RbEuTa2O7 [P4/mmm, no. 123] / the Hubbard-I limit (on PBEsol, with multiplets scaled to measurement) / charge-transfer energy from the filled bands to the 4f shell 1.88 eV / valence of the lanthanide in the Hubbard-I limit 3
TlCuHg2Te4 [I-4, no. 82] / r2SCAN / formation energy -0.19 eV/atom
Ca5B3N6 [Im-3m, no. 229] / r2SCAN+rVV10 / density 2.68 g/cm³ / energy above competing phases 36 meV/atom / cohesive energy 5.51 eV/atom / states at Fermi level 0.37 per eV per atom
Li2NiN [P6/mmm, no. 191] / PBE / volume 11.0 Å³/atom
InGa3Se2S2 [P3m1, no. 156] / rev-vdW-DF2 / density 4.59 g/cm³ / energy above competing phases 29 meV/atom
LiBaF3 [Pm-3m] / r2SCAN, on the structure from HSE06 / electronic permittivity in r2SCAN 2.49
BeCr2Se4 [Fd-3m, no. 227] / r2SCAN / volume 19.1 Å³/atom
MgNiH3 [Pm-3m, no. 221] / r2SCAN / density 3.92 g/cm³ / energy above competing phases 32 meV/atom / cohesive energy 2.86 eV/atom / states at Fermi level 0.12 per eV per atom
Li2ZrN2 [P-3m1, no. 164] / GW (G0W0@PBEsol) / calculated smallest direct gap 3.361 eV
As4SeS4 [C2/c, no. 15] / r2SCAN+rVV10 / volume 26.2 Å³/atom
RuNiSi2 [Pmn21, no. 31], (010) surface, t_film = 5.5 Å / LAK / calculated band gap 0.00 eV
UMnAsN [P4/nmm, no. 129] / r2SCAN+rVV10 / formation energy -1.19 eV/atom
Ba2P7Te [C2/m, no. 12] / r2SCAN+rVV10 / net magnetic moment 0.00 μB/atom
Lu3InP [Pm-3m, no. 221] / PBEsol (remark: without LO-TO splitting) / highest zone-center phonon frequency 421 cm-1
Pb2PaO4Cl [P4/mmm, no. 123] / HSE06 / calculated least direct gap 3.45 eV
CrMoO3 [R-3, no. 148] / HSE06 / volume 10.4 Å³/atom